Calculated properties

crystal; symmetry; system; theory; volume [Å³ per atom]; observed
RuSiO6; Cm; -; r²SCAN+rVV10; 13.0; -
KLaAl4Si4; P-3m1; -; r2SCAN; 23.1; -
Hf4InAl; P-6m2; -; PBEsol; 20.2; -
Ca3Ni6Sb5; Pmmn; -; r2SCAN; 19.2; -
cubic K2SnCl6; Fm-3m; -; PET-OMat-S (machine-learned potential); 30.0; volume = 27.64 Å³/atom (diffraction)
SiSSe; Ima2; -; r²SCAN+D3(BJ); 26.3; -
Pb2SnHg2S5; R3m; -; PBEsol; 23.0; -
Ni2RhZn3; Cmmm; -; r2SCAN; 12.2; -
GaAlTe2Se; Cm; -; HISS; 29.5; -
AgBiCuO4; Imma; -; r2SCAN; 13.7; -
PbHgS2; Pmn2_1; at 1 GPa; LC-ωPBE; 27.1; -
RbInP2O7; P2_1/c; -; r2SCAN; 14.8; volume = 14.66 Å³/atom (293 K, diffraction)
Mg3ZnSe4; R-3m; -; PET-MAD-S 1.6 (machine-learned potential); 20.1; -
CaInF5; Immm; -; r2SCAN; 16.7; -
AgNiO2; P2_1/m; -; r2SCAN; 11.8; AgNiO2 (R-3m): volume = 11.45 Å³/atom (diffraction)
HfTa3C4; Cmmm; -; PET-OMat-S (machine-learned potential); 11.5; -
Co4Al4GaGe; P-3m1; superlattice with 1/1 periodicity; PBEsol; 13.4; -
Cd4SnGe2SiAs8; P-4; -; r²SCAN+rVV10; 25.4; -
NbVB2; P-1; -; PBEsol; 10.1; -
Cd2GeSiAs4; I-4; -; PET-OMAD-S (machine-learned potential); 24.4; -
Sr6LiMgIn4; C2/m; uniaxially strained by -0.5% along [100]; HSE06; 34.6; -
C6H2Ga2Cl2O4; P-1; -; r²SCAN+D3(BJ); 12.8; -
Cs3Fe3Ru4O16; P-43m; -; r²SCAN+U; 19.9; -
SrGa2Se2S2; Cccm; -; r²SCAN+rVV10; 25.0; -
NbRh4Ga3; Pmma; -; r2SCAN; 14.2; -
Zr3AlO; Pm-3m; -; r²SCAN+rVV10; 17.4; -
TiS; P-62m; -; r2SCAN; 16.8; TiS (R-3m): volume = 14.86 Å³/atom (diffraction)
Rb4OSe; P4/mmm; -; SevenNet-0 (machine-learned potential); 36.1; -
Mg4Ru5P2; Pbam; -; r2SCAN; 14.9; -
Y2Ni3AgSi4; P-4m2; -; r2SCAN; 15.5; -
Pt7Cu; Fm-3m; -; SG4; 14.6; volume = 14.77 Å³/atom (diffraction)
GeSSe (37.5% Se); Pnma; random solid solution; r²SCAN+rVV10; 22.1; -